Computed values

Q: What does a hybrid's calculation of manganese's light (HSE06 ΔSCF on r2SCAN+U's structure, scaled to measurement) give for F4O20SbSr8Ta3Zn4 (space group P1)?
A: The Mn²⁺ emission energy is 1.67 eV.

Q: What does a hybrid's calculation of manganese's light (HSE06 ΔSCF on r2SCAN+U's structure, scaled to measurement) give for CsMg2O10P3 (space group Pbcn)?
A: The Mn²⁺ emission energy is 1.837 eV.